Calculated properties

Mg2Ni3Ge [P63/mmc] by r2SCAN => rigidity modulus 74.5 GPa, elastic modulus (E) 188 GPa, negative ratio of transverse to axial strain 0.26, ρ_calc 6.15 g/cm3, bulk modulus B 131 GPa, universal anisotropy index A^U 0.25
CuPt-ordered GaAlAs2 by r2SCAN => rigidity modulus 46.2 GPa, elastic modulus (E) 115 GPa, negative ratio of transverse to axial strain 0.24, ρ_calc 4.48 g/cm3, bulk modulus B 74.2 GPa, universal anisotropy index A^U 0.47
CaSn(CO3)2 [R-3, rhombohedral] by r2SCAN => rigidity modulus 24.8 GPa, elastic modulus (E) 67.3 GPa, negative ratio of transverse to axial strain 0.35, ρ_calc 3.52 g/cm3, bulk modulus B 72.5 GPa, universal anisotropy index A^U 2.1
TiTe3 [P21/m] by r2SCAN+rVV10 => rigidity modulus 16.4 GPa, elastic modulus (E) 42.6 GPa, negative ratio of transverse to axial strain 0.30, ρ_calc 6.56 g/cm3, bulk modulus B 33.2 GPa, universal anisotropy index A^U 3.7
CuNi2Mn3(PO4)6 [R3, rhombohedral] by r2SCAN => rigidity modulus 51 GPa, elastic modulus (E) 135 GPa
ZnPSeS2 [C2/m, monoclinic] by r2SCAN+rVV10 => rigidity modulus 18.2 GPa, elastic modulus (E) 46.3 GPa, negative ratio of transverse to axial strain 0.27, ρ_calc 3.78 g/cm3, bulk modulus B 25.8 GPa, universal anisotropy index A^U 6.6
half-Heusler TmNiBi by r2SCAN => rigidity modulus 58.4 GPa, elastic modulus (E) 145 GPa, negative ratio of transverse to axial strain 0.24, ρ_calc 11.2 g/cm3, bulk modulus B 92.6 GPa, universal anisotropy index A^U 0.13
C14H18Ag2I4N2 [P-1] by r2SCAN+rVV10 => rigidity modulus 4.1 GPa, elastic modulus (E) 11.2 GPa, negative ratio of transverse to axial strain 0.36, ρ_calc 2.97 g/cm3, bulk modulus B 12.7 GPa, universal anisotropy index A^U 5.2
MgTiCu4Ga2 [P4/mmm, tetragonal] by r2SCAN => rigidity modulus 45.4 GPa, elastic modulus (E) 121 GPa, negative ratio of transverse to axial strain 0.34, ρ_calc 7.17 g/cm3, bulk modulus B 124 GPa, universal anisotropy index A^U 3.8
Si13Se2 [P-4m2, tetragonal] by r2SCAN+rVV10 => rigidity modulus 35 GPa, elastic modulus (E) 87 GPa
Ca2LaS3 [P-3m1, trigonal] by r2SCAN => rigidity modulus 42.8 GPa, elastic modulus (E) 106 GPa, negative ratio of transverse to axial strain 0.24, ρ_calc 3.65 g/cm3, bulk modulus B 67.6 GPa, universal anisotropy index A^U 0.67
TaNb6Rh [Amm2, orthorhombic] by r2SCAN => rigidity modulus 70.5 GPa, elastic modulus (E) 189 GPa, negative ratio of transverse to axial strain 0.34, ρ_calc 10 g/cm3, bulk modulus B 196 GPa, universal anisotropy index A^U 0.09
BaCr(AsO4)2 [C2/m, monoclinic] by r2SCAN+U => rigidity modulus 42.7 GPa, elastic modulus (E) 105 GPa, negative ratio of transverse to axial strain 0.23, ρ_calc 4.58 g/cm3, bulk modulus B 56.3 GPa, universal anisotropy index A^U 0.72
SrZrSi2O7 [P2_1/c, monoclinic] by r2SCAN => rigidity modulus 54.0 GPa, elastic modulus (E) 139 GPa, negative ratio of transverse to axial strain 0.29, ρ_calc 3.91 g/cm3, bulk modulus B 106 GPa, universal anisotropy index A^U 0.79
Sr3Mn2RhO9 [P-3m1, trigonal] by r2SCAN+U => rigidity modulus 106 GPa, elastic modulus (E) 261 GPa, negative ratio of transverse to axial strain 0.23, ρ_calc 5.98 g/cm3, bulk modulus B 160 GPa, universal anisotropy index A^U 0.00
Zr2Ni2Si3 [Cmcm, orthorhombic] by r2SCAN => rigidity modulus 101 GPa, elastic modulus (E) 254 GPa
Cs2TlGeTe4 [C2, monoclinic] by r2SCAN => rigidity modulus 5 GPa, elastic modulus (E) 13 GPa
La3C2 [P-3m1, trigonal] by r2SCAN+rVV10 => rigidity modulus 15.4 GPa, elastic modulus (E) 40.8 GPa, negative ratio of transverse to axial strain 0.33, ρ_calc 5.77 g/cm3, bulk modulus B 36.3 GPa, universal anisotropy index A^U 8.1
Ti2CO [I4_1/amd, tetragonal] by r2SCAN => rigidity modulus 168 GPa, elastic modulus (E) 409 GPa, negative ratio of transverse to axial strain 0.22, ρ_calc 5.16 g/cm3, bulk modulus B 237 GPa, universal anisotropy index A^U 0.15
EuPdGe3 [I4mm, tetragonal] by r2SCAN => rigidity modulus 31.7 GPa, elastic modulus (E) 84.6 GPa, negative ratio of transverse to axial strain 0.34, ρ_calc 7.87 g/cm3, bulk modulus B 85.9 GPa, universal anisotropy index A^U 0.10
Cs2CaCdP2 [P-4m2, tetragonal] by r2SCAN+rVV10 => rigidity modulus 16.7 GPa, elastic modulus (E) 41.8 GPa, negative ratio of transverse to axial strain 0.25, ρ_calc 4.29 g/cm3, bulk modulus B 27.5 GPa, universal anisotropy index A^U 0.68
Mn3Ge5 [P-4n2] by r2SCAN => rigidity modulus 64 GPa
KH4F5 [I4_1/a, tetragonal] by r2SCAN => rigidity modulus 6.8 GPa, elastic modulus (E) 17.6 GPa, negative ratio of transverse to axial strain 0.30, ρ_calc 1.86 g/cm3, bulk modulus B 14.4 GPa, universal anisotropy index A^U 0.35 [measured: density 1.7 g/cm³ (scheelite type, single crystal, X-ray density, single-crystal X-ray diffraction)]
CaGeO3 perovskite [Pnma, orthorhombic] by r2SCAN => rigidity modulus 116 GPa, elastic modulus (E) 292 GPa, negative ratio of transverse to axial strain 0.26, ρ_calc 5.15 g/cm3, bulk modulus B 199 GPa, universal anisotropy index A^U 0.16 [measured: shear modulus 109 GPa (perovskite, isotropic aggregate value), density 5.17 g/cm³ (perovskite), bulk modulus 194 GPa (orthorhombic perovskite, single crystal, high-pressure single-crystal X-ray diffraction)]
Fe2PdAl2B2 [Cmmm, orthorhombic] by r2SCAN => rigidity modulus 110 GPa, elastic modulus (E) 280 GPa, negative ratio of transverse to axial strain 0.27, ρ_calc 6.60 g/cm3, bulk modulus B 200 GPa, universal anisotropy index A^U 0.23
Ho2SbO2 [I4/mmm, tetragonal] by r2SCAN => rigidity modulus 37.7 GPa, elastic modulus (E) 98.4 GPa, negative ratio of transverse to axial strain 0.30, ρ_calc 8.38 g/cm3, bulk modulus B 82.6 GPa, universal anisotropy index A^U 1.0
Nb5S2 [I4/mmm, tetragonal] by r2SCAN+rVV10 => rigidity modulus 34.7 GPa, elastic modulus (E) 94.2 GPa, negative ratio of transverse to axial strain 0.36, ρ_calc 7.32 g/cm3, bulk modulus B 92.8 GPa, universal anisotropy index A^U 11
Mg5Pd6As [Cmmm, orthorhombic] by r2SCAN => rigidity modulus 22.6 GPa, elastic modulus (E) 63.4 GPa, negative ratio of transverse to axial strain 0.40, ρ_calc 7.39 g/cm3, bulk modulus B 110 GPa, universal anisotropy index A^U 20
RuIrS4 [P21/c] by r2SCAN => rigidity modulus 121 GPa, elastic modulus (E) 297 GPa, negative ratio of transverse to axial strain 0.22, ρ_calc 7.69 g/cm3, bulk modulus B 179 GPa, universal anisotropy index A^U 0.17
AcMn3Cr4O12 [Im-3, cubic] by r2SCAN+U => rigidity modulus 113 GPa, elastic modulus (E) 288 GPa, negative ratio of transverse to axial strain 0.27, ρ_calc 6.37 g/cm3, bulk modulus B 213 GPa, universal anisotropy index A^U 0.09
Sc3Pd2Si3 [Cmcm, orthorhombic] by r2SCAN => rigidity modulus 65.3 GPa, elastic modulus (E) 167 GPa, negative ratio of transverse to axial strain 0.28, ρ_calc 5.27 g/cm3, bulk modulus B 126 GPa, universal anisotropy index A^U 0.35
LiSrAlF6 (LiSAF) by r2SCAN => rigidity modulus 31.9 GPa, elastic modulus (E) 82.4 GPa, negative ratio of transverse to axial strain 0.29, ρ_calc 3.43 g/cm3, bulk modulus B 65.8 GPa, universal anisotropy index A^U 1.8 [measured: Young's modulus 109 GPa (trigonal, 300 K), density 3.45 g/cm³ (trigonal, 300 K)]